DFT results

## K2TeS3 (potassium trithiotellurite) (P21/c), evaluated at temperature T = 300 K
r2SCAN+rVV10 results
cubic anharmonic force as a percentage of the harmonic force at classical thermal displacements: 24
four-phonon percentage of the total scattering rate of heat-carrying phonons: 12
wave-like tunneling share of κL in percent: 24

## Na3TaS4 (sodium tetrathiotantalate) (P-43m)
PET-MAD-S 1.6 (machine-learned potential) results
Hill shear modulus: 6.91 GPa
E_Hill: 16.98 GPa
second-order elastic constant C11: 38.43 GPa
second-order elastic constant C12: -3.61 GPa
second-order elastic constant C44: 2.53 GPa
Voigt-Reuss-Hill Poisson ratio ν_VRH: 0.228

## α-SnSe (Pnma), (100) surface
r²SCAN results
valence band maximum below the vacuum level: 4.9 eV
experiment: surface ionisation energy 4.92 eV (orthorhombic (GeS-type, Pnma), (100) face, XPS secondary cut-off)

## Ta2NiSe7 (C2/m)
r2SCAN + SOC results
remark: The undoped crystal's own electrons and holes change the coefficient by 10 μV/K or more up to 10²⁰ per cm³ at 300 K, up to 10²¹ at 600 K and up to 10²¹ at 900 K, and the second set's often at heavier doping and lower temperature too. Those values, of which some even have their sign reversed, hang on the overlap, and on giving electrons and holes the same relaxation time. r2SCAN can close a real gap. HSE06 gives these bands no gap
S (undoped, τ ∝ 1/DOS, 300 K): -13 μV/K
S (undoped, τ ∝ 1/DOS, 600 K): -29 μV/K
S (undoped, τ ∝ 1/DOS, 900 K): -37 μV/K

## Y6PdPtZn4 (Pmmm), (2+2) SL
PBEsol results
cell volume per atom: 21 Å³/atom

## Ti2VNi3 (R-3m), under uniaxial strain of -1% in the [1-100] direction
MEAM (force field) results
cell volume per atom: 14 Å³/atom

## ErPaMoO6 (P42nm)
r2SCAN shifted to the HSE06 gap results
ordinary-ray index of refraction at a wavelength of 589 nm: 2.33
c-axis refractive index at 589 nm: 2.46

## BiAsO4 (I41/a)
GW (G₀W₀@r2SCAN) results
computed minimum direct band gap: 5.02 eV
quasiparticle residue at the top of the valence band: 0.78
QP weight at the CBM: 0.82
bandgap calculated with spin–orbit coupling (SOC): 4.38 eV
computed smallest direct gap including spin–orbit coupling (SOC): 4.50 eV

## RbK2Tl3Br6 (C2/m)
r2SCAN+rVV10 results
heat of formation: -1.4 eV per atom

## MgZr2 (I4/mmm)
r²SCAN results
K0: 62 GPa

## Ir4NiSi2 (R-3m)
rMGGAC results
electronic density of states near the Fermi level (within about 0.2 eV): 0.522 states/eV per atom

## TaH (tantalum monohydride) (Cccm)
r²SCAN results
shortest Ta–H bond length: 1.92 Å

## SrPt3Ge (I4mm)
r²SCAN results
DOS(EF) (with SOC): 0.25 per eV per atom

## Re5Ni (P4/mmm)
PBEsol results
cell volume per atom: 14 Å³/atom

## ScPtAlSi (Cmc21)
r²SCAN results
Sc 3d electron count per atom (filled states): 1.9
Sc 3d-band center vs. EF (occupied states): -2.68 eV
Pt 5d electron count per atom (filled states): 9.0
Pt 5d-band center vs. EF (occupied states): -4.97 eV
Al 3p electron count per atom (filled states): 2.3
Al 3p-band center vs. EF (occupied states): -4.32 eV

## Pt2NiCuAl2 (R3m), +4.5% shear strain between [1-100] and [11-20]
r²SCAN results
lowest zone-center optical phonon frequency (negative if imaginary): 63.73 1/cm